Calculated properties

formula, space group, case, measured, method, calculated band gap [eV]
TiCo2Pt, P4/mmm, -1.5% biaxial strain in the (001) plane, -, LDA (VWN), 0.00
monoclinic C11H13N5O4, "P2_1, no. 4", -, -, HSE06, 4.55
rhombohedral ordered Cd0.25Hg0.25Zn0.5O, "R3m, no. 160", -, -, LDA, 0.00
rock-salt rubidium fluoride, -, r2SCAN-optimized structure, band gap 10.3 eV (NaCl structure), G₀W₀@HSE06, 10.39
NaSnP, P63mc, -, "optical gap 0.95 eV (from a Tauc plot for an indirect gap, at an unstated temperature, by diffuse reflectance)", HSE06, 1.07
triclinic Ac2AuIrO8, "P-1, no. 2", -, -, HSE06, 1.04
triclinic Ag20Ge10OS20, "P-1, no. 2", -, -, HSE06, 1.42
Sr2CuPd3P4, P-4m2, +1.5% biaxial strain in the (001) plane, -, MS1, 0.00
cubic KP6, "Pm-3m, no. 221", -, -, LDA, 0.00
monoclinic PdAu2Sn2Sb2, "C2/m, no. 12", -, -, PBEsol, 0.00
CsK3S2, Ibam, -, -, PBE0, 3.78
tetragonal NpTa4O12, "I4/mmm, no. 139", -, -, HSE06, 3.56
tetragonal ZnBeTe2, "P-4m2, no. 115", -, -, HSE06, 2.56
monoclinic CaNbVO6, "Cm, no. 8", -, -, Hartree-Fock, 12.50
trigonal Li14Mn2S9, "P-3, no. 147", -, -, HSE06, 3.83
L10 AuPd, P4/mmm, -, -, HSE12s, 0.00